{"formula": "Sb2Pb2O7 (Fd-3m, Z = 8, diffraction)", "source": "lab-measured", "volume of the conventional unit cell [Å³]": 1138}
{"formula": "NdO (Fm-3m, 8 atoms per cell, powder)", "source": "lab-measured", "volume of the conventional unit cell [Å³]": 124.6}
{"formula": "Gd2Co17 (R-3m, hexagonal axes, Z = 3, diffraction)", "source": "lab-measured", "volume of the conventional unit cell [Å³]": 741.3}
{"formula": "Ga3Rb (Ga3Rb type, I-4m2, 24 atoms per cell)", "source": "lab-measured", "volume of the conventional unit cell [Å³]": 598.2}
{"formula": "Ti (ω, hexagonal, P6/mmm, 3 atoms per cell, 298 K)", "source": "lab-measured", "volume of the conventional unit cell [Å³]": 52.11}
{"formula": "TbSe (NaCl type, Fm-3m, 8 atoms per cell)", "source": "lab-measured", "volume of the conventional unit cell [Å³]": 189.1}
{"formula": "C5H6O5N2 (P212121, 72 atoms per cell, 100 K, diffraction)", "source": "lab-measured", "volume of the conventional unit cell [Å³]": 682.2}
{"formula": "K2NiF4 (K2NiF4 type, I4/mmm, Z = 2)", "source": "lab-measured", "volume of the conventional unit cell [Å³]": 210.5}
{"formula": "PrRhIn5 (P4/mmm, 7 atoms per cell, single crystal, single-crystal X-ray diffraction)", "source": "lab-measured", "volume of the conventional unit cell [Å³]": 162.1}
{"formula": "H7C3NClF (P21/c, Z = 4, 93 K, diffraction)", "source": "lab-measured", "volume of the conventional unit cell [Å³]": 494.1}
{"formula": "ScBO3 (R-3c, hexagonal axes, Z = 6, diffraction)", "source": "lab-measured", "volume of the conventional unit cell [Å³]": 298}
{"formula": "V5Si3 (tetragonal, W5Si3 type, I4/mcm, Z = 4, high-temperature phase)", "source": "lab-measured", "volume of the conventional unit cell [Å³]": 422.7}
{"formula": "NaF (cubic, Fm-3m, Z = 4, 298 K, asymmetric X-ray film method)", "source": "lab-measured", "volume of the conventional unit cell [Å³]": 99.43}
{"formula": "SmNi4P2 (Pnnm, 42 atoms per cell, diffraction)", "source": "lab-measured", "volume of the conventional unit cell [Å³]": 571.4}
{"formula": "YbAl2Ni (Cmcm, Z = 4, 293 K, diffraction)", "source": "lab-measured", "volume of the conventional unit cell [Å³]": 272.6}
{"formula": "ScPtSn (P-62c, Z = 6, single crystal, single-crystal X-ray diffraction)", "source": "lab-measured", "volume of the conventional unit cell [Å³]": 344.4}
{"formula": "NbFe2 (C14, P63/mmc, Z = 4)", "source": "lab-measured", "volume of the conventional unit cell [Å³]": 159.5}
{"formula": "UNTe (PbFCl type, P4/nmm, Z = 2)", "source": "lab-measured", "volume of the conventional unit cell [Å³]": 117.6}
{"formula": "PtBi2 (trigonal layered, P31m, Z = 3, single crystal)", "source": "lab-measured", "volume of the conventional unit cell [Å³]": 230.3}
{"formula": "Mn2B (CuAl2 type (C16), I4/mcm, 12 atoms per cell)", "source": "lab-measured", "volume of the conventional unit cell [Å³]": 111.7}
{"formula": "CCl3 (Pnma, Z = 8, 150 K, diffraction)", "source": "lab-measured", "volume of the conventional unit cell [Å³]": 720.9}
{"formula": "K2TaF7 (P21/c, 40 atoms per cell, diffraction)", "source": "lab-measured", "volume of the conventional unit cell [Å³]": 633.5}
{"formula": "EuS (rocksalt, Fm-3m, Z = 4, 298.15 K)", "source": "lab-measured", "volume of the conventional unit cell [Å³]": 212.6}
{"formula": "HfFeGe (P-62m, 9 atoms per cell, single crystal, single-crystal X-ray diffraction)", "source": "lab-measured", "volume of the conventional unit cell [Å³]": 138.8}
{"formula": "SmMgSn (I4/mmm, 12 atoms per cell, powder X-ray diffraction)", "source": "lab-measured", "volume of the conventional unit cell [Å³]": 315.3}
{"formula": "Tl (α, P63/mmc, 2 atoms per cell)", "source": "lab-measured", "volume of the conventional unit cell [Å³]": 57.18}
{"formula": "Bi12TiO20 (sillenite, I23, 66 atoms per cell, single crystal)", "source": "lab-measured", "volume of the conventional unit cell [Å³]": 1053}
{"formula": "Tl2Ba2CaCu2O8 (I4/mmm, Z = 2)", "source": "lab-measured", "volume of the conventional unit cell [Å³]": 435.7}
{"formula": "CeSb (NaCl type, Fm-3m, 8 atoms per cell)", "source": "lab-measured", "volume of the conventional unit cell [Å³]": 262}
{"formula": "Pt2Ga3 (D5_13, P-3m1, 5 atoms per cell)", "source": "lab-measured", "volume of the conventional unit cell [Å³]": 79.73}
{"formula": "Sn2PClO4 (Ama2, Z = 4, diffraction)", "source": "lab-measured", "volume of the conventional unit cell [Å³]": 555.8}
{"formula": "NaC5ON6H5 (P21/c, Z = 4, 100 K, diffraction)", "source": "lab-measured", "volume of the conventional unit cell [Å³]": 750.7}